First-principles data

We ran DFT-r2SCAN on monoclinic KSm(SO4)2·H2O [P2_1/c] and found that its field gradient Vzz (K) is -1.72 ×10²¹ V/m², its field gradient's asymmetry (K) is 0.53, its quadrupole coupling size (K) is 2.51 MHz and its highest NQR line (K) is 1.31 MHz.
When monoclinic Mg2Pt3Zn2 [C2/m] is calculated with DFT-r2SCAN, the field gradient Vzz (Mg) is 1.72 ×10²¹ V/m², the field gradient's asymmetry (Mg) is 0.04, the quadrupole coupling size (Mg) is 8.29 MHz, the highest NQR line (Mg) is 2.49 MHz, the field gradient Vzz (Zn) is -5.23 ×10²¹ V/m² and the field gradient's asymmetry (Zn) is 0.10.
When orthorhombic ThRe4Si2 [Pnnm] is calculated with DFT-r2SCAN, the field gradient Vzz (Th) is -11.2 ×10²¹ V/m², the field gradient's asymmetry (Th) is 0.77, the quadrupole coupling size (Th) is 843 MHz and the highest NQR line (Th) is 232 MHz.
We ran r2SCAN+rVV10 on triclinic C21H44LiN3Si2 [P1] and found that its field gradient Vzz (Li) is 0.49 ×10²¹ V/m², its field gradient's asymmetry (Li) is 0.92, its quadrupole coupling size (Li) is 0.478 MHz and its highest NQR line (Li) is 0.271 MHz.
We ran r2SCAN+rVV10 on orthorhombic K3In2Bi2 [Immm] and found that its field gradient Vzz (In) is 12.9 ×10²¹ V/m², its field gradient's asymmetry (In) is 0.68, its quadrupole coupling size (In) is 241 MHz, its highest NQR line (In) is 38.6 MHz, its field gradient Vzz (Bi) is -38.1 ×10²¹ V/m² and its field gradient's asymmetry (Bi) is 0.87.
We ran r2SCAN+rVV10 on trigonal CsRbNaSb [P-3m1] and found that its field gradient Vzz (Cs) is -2.48 ×10²¹ V/m², its field gradient's asymmetry (Cs) is 0.00, its quadrupole coupling size (Cs) is 0.206 MHz, its highest NQR line (Cs) is 0.044 MHz, its field gradient Vzz (Rb) is -1.38 ×10²¹ V/m² and its field gradient's asymmetry (Rb) is 0.00.
When cubic MgFe4As12 [Im-3] is calculated with DFT-r2SCAN, the field gradient Vzz (Mg) is 0.00 ×10²¹ V/m², the field gradient Vzz (Fe) is 6.71 ×10²¹ V/m², the field gradient's asymmetry (Fe) is 0.00, the field gradient Vzz (As) is -15.5 ×10²¹ V/m², the field gradient's asymmetry (As) is 0.49 and the quadrupole coupling size (As) is 117 MHz.
When orthorhombic HfFeGe [Pnma] is calculated with DFT-r2SCAN, the field gradient Vzz (Ge) is 3.50 ×10²¹ V/m², the field gradient's asymmetry (Ge) is 0.07, the quadrupole coupling size (Ge) is 16.6 MHz and the highest NQR line (Ge) is 2.76 MHz.
We ran DFT-r2SCAN on monoclinic Ba2SrYO4 [P2/m] and found that its field gradient Vzz (Sr) is 7.29 ×10²¹ V/m², its field gradient's asymmetry (Sr) is 0.80, its quadrupole coupling size (Sr) is 53.8 MHz, its highest NQR line (Sr) is 8.48 MHz, its field gradient Vzz (Y) is 6.68 ×10²¹ V/m² and its field gradient's asymmetry (Y) is 0.34.
When orthorhombic LiMnP3O9 [P2_12_12_1] is calculated with r2SCAN+U, the field gradient Vzz (Li) is 0.107 ×10²¹ V/m², the field gradient's asymmetry (Li) is 0.65, the quadrupole coupling size (Li) is 0.104 MHz, the highest NQR line (Li) is 0.055 MHz, the field gradient Vzz (Mn) is -0.79 ×10²¹ V/m² and the field gradient's asymmetry (Mn) is 0.07.
We ran DFT-r2SCAN on rhombohedral Sc2MgRh4In [R-3m] and found that its field gradient Vzz (Sc) is 0.09 ×10²¹ V/m², its field gradient's asymmetry (Sc) is 0.00, its quadrupole coupling size (Sc) is 0.456 MHz, its highest NQR line (Sc) is 0.098 MHz, its field gradient Vzz (Mg) is -0.04 ×10²¹ V/m² and its field gradient's asymmetry (Mg) is 0.00.
We ran DFT-r2SCAN on tetragonal Rb2CuBrF6 [I4/mmm] and found that its field gradient Vzz (Rb) is 0.141 ×10²¹ V/m², its field gradient's asymmetry (Rb) is 0.00, its quadrupole coupling size (Rb) is 0.456 MHz, its highest NQR line (Rb) is 0.228 MHz, its field gradient Vzz (Cu) is -22.2 ×10²¹ V/m² and its field gradient's asymmetry (Cu) is 0.00.
When Rb2ZnCoF6 [Fm-3m] is calculated with r2SCAN+U, the field gradient Vzz (Rb) is 0.106 ×10²¹ V/m², the field gradient's asymmetry (Rb) is 0.02, the quadrupole coupling size (Rb) is 0.341 MHz, the highest NQR line (Rb) is 0.171 MHz, the field gradient Vzz (Zn) is -0.067 ×10²¹ V/m² and the field gradient's asymmetry (Zn) is 0.05.
When monoclinic FrLuF4 [C2/c] is calculated with DFT-r2SCAN, the field gradient Vzz (Fr) is -24.0 ×10²¹ V/m², the field gradient's asymmetry (Fr) is 0.21, the field gradient Vzz (Lu) is 14.1 ×10²¹ V/m², the field gradient's asymmetry (Lu) is 0.72, the quadrupole coupling size (Lu) is 1193 MHz and the highest NQR line (Lu) is 242 MHz.
When monoclinic KUO2(NO3)3 [C2/c] is calculated with DFT-r2SCAN, the field gradient Vzz (K) is -1.95 ×10²¹ V/m², the field gradient's asymmetry (K) is 0.35, the quadrupole coupling size (K) is 2.85 MHz, the highest NQR line (K) is 1.45 MHz, the field gradient Vzz (U) is 105 ×10²¹ V/m² and the field gradient's asymmetry (U) is 0.04.
When barite (barium sulfate) is calculated with DFT-r2SCAN, the field gradient Vzz (Ba) is -6.26 ×10²¹ V/m², the field gradient's asymmetry (Ba) is 0.94, the quadrupole coupling size (Ba) is 35.7 MHz, the highest NQR line (Ba) is 20.3 MHz, the field gradient Vzz (S) is -0.83 ×10²¹ V/m² and the field gradient's asymmetry (S) is 0.79. Experiment gives BaSO4 (Pnma) a field gradient asymmetry of 0.68 (for S, by solid-state NMR).
We ran DFT-r2SCAN on monoclinic Fe2CoPt8 [C2/m] and found that its field gradient Vzz (Fe) is -0.63 ×10²¹ V/m², its field gradient's asymmetry (Fe) is 0.60, its field gradient Vzz (Co) is -3.87 ×10²¹ V/m², its field gradient's asymmetry (Co) is 0.24, its quadrupole coupling size (Co) is 39.3 MHz and its highest NQR line (Co) is 8.38 MHz.
When rhombohedral CsLiHg2Cl6 [R-3] is calculated with r2SCAN+rVV10, the field gradient Vzz (Cs) is -7.87 ×10²¹ V/m², the field gradient's asymmetry (Cs) is 0.00, the quadrupole coupling size (Cs) is 0.652 MHz, the highest NQR line (Cs) is 0.140 MHz, the field gradient Vzz (Li) is -0.009 ×10²¹ V/m² and the field gradient's asymmetry (Li) is 0.01.
We ran r2SCAN+rVV10 on monoclinic CsBiBr4 [P2_1/c] and found that its field gradient Vzz (Cs) is -3.99 ×10²¹ V/m², its field gradient's asymmetry (Cs) is 0.16, its quadrupole coupling size (Cs) is 0.331 MHz, its highest NQR line (Cs) is 0.071 MHz, its field gradient Vzz (Bi) is 31.8 ×10²¹ V/m² and its field gradient's asymmetry (Bi) is 0.11.
We ran DFT-r2SCAN on monoclinic Ni5Ge [C2/m] and found that its field gradient Vzz (Ge) is -1.39 ×10²¹ V/m², its field gradient's asymmetry (Ge) is 0.63, its quadrupole coupling size (Ge) is 6.59 MHz and its highest NQR line (Ge) is 1.06 MHz.
When tetragonal Rb2InBr5 [I4mm] is calculated with r2SCAN+rVV10, the field gradient Vzz (Rb) is 0.92 ×10²¹ V/m², the field gradient's asymmetry (Rb) is 0.43, the quadrupole coupling size (Rb) is 2.97 MHz, the highest NQR line (Rb) is 1.53 MHz, the field gradient Vzz (In) is 4.14 ×10²¹ V/m² and the field gradient's asymmetry (In) is 0.00.
We ran r2SCAN+rVV10 on orthorhombic CsTl4Cl5 [Immm] and found that its field gradient Vzz (Cs) is 6.31 ×10²¹ V/m², its field gradient's asymmetry (Cs) is 0.89, its quadrupole coupling size (Cs) is 0.524 MHz and its highest NQR line (Cs) is 0.103 MHz.
We ran DFT-r2SCAN on monoclinic La2IrAgGa [P2_1/m] and found that its field gradient Vzz (Ag) is 10.4 ×10²¹ V/m², its field gradient's asymmetry (Ag) is 0.39, its field gradient Vzz (Ga) is -9.34 ×10²¹ V/m², its field gradient's asymmetry (Ga) is 0.48, its quadrupole coupling size (Ga) is 38.6 MHz and its highest NQR line (Ga) is 20.0 MHz.
We ran DFT-r2SCAN on tetragonal HfSnO4 [I4_1/a] and found that its field gradient Vzz (Hf) is 6.75 ×10²¹ V/m², its field gradient's asymmetry (Hf) is 0.00, its quadrupole coupling size (Hf) is 550 MHz, its highest NQR line (Hf) is 118 MHz, its field gradient Vzz (Sn) is 11.8 ×10²¹ V/m² and its field gradient's asymmetry (Sn) is 0.00.
When cubic K4UNb3O12 [Im-3m] is calculated with r2SCAN+U, the field gradient Vzz (K) is 1.08 ×10²¹ V/m², the field gradient's asymmetry (K) is 0.00, the quadrupole coupling size (K) is 1.58 MHz, the highest NQR line (K) is 0.791 MHz, the field gradient Vzz (Nb) is -7.92 ×10²¹ V/m² and the field gradient's asymmetry (Nb) is 0.00.
When Mg4NiAu2 [R-3m] is calculated with DFT-r2SCAN, the field gradient Vzz (Ni) is 0.35 ×10²¹ V/m², the field gradient's asymmetry (Ni) is 0.00, the quadrupole coupling size (Ni) is 1.35 MHz and the highest NQR line (Ni) is 0.677 MHz.
We ran DFT-r2SCAN on hexagonal GdIrIn [P-62m] and found that its field gradient Vzz (Gd) is -5.54 ×10²¹ V/m², its quadrupole coupling size (Gd) is 170 MHz, its highest NQR line (Gd) is 85.1 MHz, its field gradient Vzz (In) is 3.87 ×10²¹ V/m² and its field gradient's asymmetry (In) is 0.47.
When orthorhombic La4BiTeS2 [Imma] is calculated with r2SCAN+rVV10, the field gradient Vzz (Bi) is 2.85 ×10²¹ V/m², the field gradient's asymmetry (Bi) is 0.73, the quadrupole coupling size (Bi) is 29.1 MHz, the highest NQR line (Bi) is 4.63 MHz, the field gradient Vzz (Te) is -4.34 ×10²¹ V/m² and the field gradient's asymmetry (Te) is 0.15.
When monoclinic RaCmCl5 [C2/c] is calculated with r2SCAN+rVV10, the field gradient Vzz (Ra) is 8.21 ×10²¹ V/m² and the field gradient's asymmetry (Ra) is 0.61.
When monoclinic K4Sr2SiP4 [Cc] is calculated with r2SCAN+rVV10, the field gradient Vzz (Si) is -0.84 ×10²¹ V/m² and the field gradient's asymmetry (Si) is 0.53.
When La4PtGa12 [Im-3m] is calculated with DFT-r2SCAN, the field gradient Vzz (La) is 7.21 ×10²¹ V/m², the field gradient's asymmetry (La) is 0.00, the quadrupole coupling size (La) is 35.9 MHz, the highest NQR line (La) is 7.70 MHz and the field gradient Vzz (Pt) is 0.00 ×10²¹ V/m².
When monoclinic Cs3RhCl6 [C2/m] is calculated with r2SCAN+rVV10, the field gradient Vzz (Rh) is 0.75 ×10²¹ V/m² and the field gradient's asymmetry (Rh) is 0.15.